| Compound | Symmetry | Theory | Remark | Result | lab value |
|---|---|---|---|---|---|
| Sr₂CuGe₂O₇ | P4̄2₁m, tetragonal | DFT (r2SCAN) | - | net spin moment 0.00 μB per atom | - |
| YZn | Pnma, orthorhombic | DFT (r2SCAN) | metallic, and in good metals electrons carry most of the heat | bulk modulus divided by modulus of rigidity 1.94; compressional wave velocity 4.40 km/s; transverse sound velocity 2.44 km/s; average sound velocity 2.71 km/s; characteristic Debye temperature Θ 283 K; minimum lattice contribution to the thermal conductivity 0.63 W m⁻¹ K⁻¹ | YZn (Pm-3m): Debye temperature 306.8 K (single crystal, from elastic constants, single-crystal elastic constants) |
| Ba11P10 | I4/mmm | r2SCAN+rVV10 | - | Fermi-level density of states 0.35 per eV per atom | - |
| KBe₂PuCl₈ | R3̄, rhombohedral | r2SCAN+rVV10 | - | conduction-band effective mass parallel to the ab plane 21 mₑ | - |